Within r²SCAN, Ti2FeIr2CuIn2 in P-4m2 is found to have a maximum sphere-projected spin moment of 2.60 μ_B.

A (010)-oriented film of RuSi2Sr (thickness: approx. 8 Å, indexing: ordered cell, substitution: Fe for outermost Ru) was studied in HSE06, where its electronic density of states near the Fermi level (within about 0.2 eV) equals 0.255 states/eV per atom, its spin polarization near E_F equals 14.19 % and its largest single-site spin moment (m_max) equals 2.707 μ_B.

Within r²SCAN, Pd2Sr3 in P4/mbm is found to have a mean Bader basin volume V_Bader of Sr of 24.8 Å3 and a mean Bader basin volume V_Bader of Pd of 38.0 Å3.

Br12Mn5Ni in C2/m was studied in r²SCAN+U+rVV10, where its Curie–Weiss temperature equals -15 K.

Within r²SCAN, RuSc5Zn4 in P4/mmm is found to have an imaginary part of the interband dielectric function at 3 eV of 12 and an imaginary part of the interband dielectric function at 5 eV of 8.7.

Within PBEsol, BaCl3ISr in R3m is found to have a calculated bandgap energy of 4.76 eV.

A configurationally random alloy of MoxW1−xS2 (x = 0.744) in R3m was studied in r²SCAN+rVV10, where its mean nearest-neighbour Mo–S distance equals 2.41 angstrom and its mean nearest-neighbour W–S distance equals 2.40 angstrom.

HfGeSe in P4/nmm was studied in LDA, where its volume equals 17.9 Å³ per atom. Measurements on it find a volume of 18.61 Å³/atom (diffraction).